Computed values

hexagonal HfSb (P63/mmc) by DFT (r2SCAN) → electron-phonon resistivity at 300 K 33.5 μΩ·cm
rock-salt TiN, +3.6% [001] uniaxial strain, lateral dimensions fixed by DFT (PBEsol) → electron-phonon resistivity at 300 K 18.3 μΩ·cm; vs lab value: unstrained TiN (rock-salt, Fm-3m): resistivity = 25 μΩ cm
tetragonal TiZrAs (I4/mmm) by DFT (r2SCAN) → electron-phonon resistivity at 300 K 20.2 μΩ·cm
tetragonal AlCu2Ti (P4mm) by DFT (r2SCAN) → electron-phonon resistivity at 300 K 21.3 μΩ·cm
fcc Ti, +1.6% (111) biaxial strain by DFT (r2SCAN) → electron-phonon resistivity at 300 K 43.8 μΩ·cm; vs lab value: unstrained Ti (hexagonal, P63/mmc): resistivity = 41.7 μΩ cm
rutile RuO2, -1.5% (001) biaxial strain by DFT (PBEsol) → electron-phonon resistivity at 300 K 34.0 μΩ·cm; vs lab value: unstrained RuO2 (P42/mnm): resistivity = 36.1 μΩ cm (single crystal, 300 K)
rhombohedral Ni3Se2 (R32) by DFT (r2SCAN) → electron-phonon resistivity at 300 K 16.8 μΩ·cm
Ti2HfCN2 (P3m1) by DFT (PBEsol) → electron-phonon resistivity at 300 K 20.8 μΩ·cm
LaGaSi (I41md) by DFT (PBEsol) → electron-phonon resistivity at 300 K 52.6 μΩ·cm
AlB2-type YB2 by DFT (r2SCAN) → electron-phonon resistivity at 300 K 14.7 μΩ·cm; vs lab value: resistivity = 39 μΩ cm (298 K)
cubic ReO3 (Pm-3m), biaxially strained by +2.4% in the (001) plane, cell otherwise fixed by DFT (PBEsol) (remark: doubtful) → electron-phonon resistivity at 300 K 6.7 μΩ·cm; vs lab value: unstrained ReO3 (Pm-3m): resistivity = 10 μΩ cm (300 K)
NiAs-type SnCu by DFT (r2SCAN) → electron-phonon resistivity at 300 K 5.9 μΩ·cm